Computed values

| crystal | symmetry | case | theory | computed smallest direct gap [eV] | expt. |
|---|---|---|---|---|---|
| Zn2CaSb2 | P-3m1, trigonal | at 1.5 GPa | r²SCAN | 0.191 | Zn2CaSb2 (P-3m1) at ambient pressure: band gap = 0.26 eV (polycrystal, thermal gap from the Seebeck maximum) |
| wurtzite AlAs | P63mc | - | HSE06 | 2.539 | AlAs (zincblende, F-43m): smallest direct gap = 3.03 eV (300 K, excitonic gap, high impurity content, photoluminescence) |
| HgMg2SSe2 | I-4m2, tetragonal | - | HSE06@PBE | 1.987 | - |
| marcasite-type RuAs2 | Pnnm | - | HSE06 | 1.420 | - |
| silicon carbide | P-6m2, hexagonal | - | PBEsol | 2.669 | SiC (3C, F-43m): smallest direct gap = 6.0 eV (298 K) |
| GaBPSb | P3m1, trigonal | -4.5% uniaxial strain along [0001], other dimensions held | HSE06@PBE | 1.239 | - |
| antifluorite potassium selenide | Fm-3m, cubic | - | PBEsol+SOC | 2.165 | - |
| Mg2SrSb2 | P-3m1, trigonal | - | r²SCAN | 2.058 | - |
| ordered GeS0.5Se0.5 | P2_1/m, monoclinic | two-dimensional (2D) nanosheet, 4 layers | LDA | 1.018 | bulk GeS0.5Se0.5 (alloy, Pnma): smallest direct gap = 1.38 eV (polarised absorption and photoreflectance) |
| Li2CaGeO4 | I-42m | - | HSE06@PBE | 6.189 | - |
| CdCN2 | R-3m | at 20 GPa | PBEsol | 2.801 | - |
| C3Si2 | R3m | -1% biaxial strain in the (11-20) plane | GFN1-xTB (tight binding) | 0.965 | - |